Laboratory data

- B3N3H6 (tetragonal, P41212, 48 atoms per cell, 160 K): conventional cell volume (lab-measured) 486.9 Å³
- MnTe2 (Pa-3, 12 atoms per cell, diffraction): conventional cell volume (lab-measured) 334.7 Å³
- CsCuBi2S4 (Cmc21, 32 atoms per cell, diffraction): conventional cell volume (lab-measured) 843.3 Å³
- CaPb3 (ordered Cu3Au type, Pm-3m, 4 atoms per cell): conventional cell volume (lab-measured) 117.7 Å³
- Tb(OH)3 (hexagonal, P63/m, Z = 2): conventional cell volume (lab-measured) 121.9 Å³
- RbAu5 (P6/mmm, 6 atoms per cell, diffraction): conventional cell volume (lab-measured) 127.8 Å³
- UAl3C3 (P63/mmc, 14 atoms per cell, X-ray diffraction): conventional cell volume (lab-measured) 173 Å³
- PrRh3B (cubic perovskite, Pm-3m, Z = 1, powder XRD): conventional cell volume (lab-measured) 74.83 Å³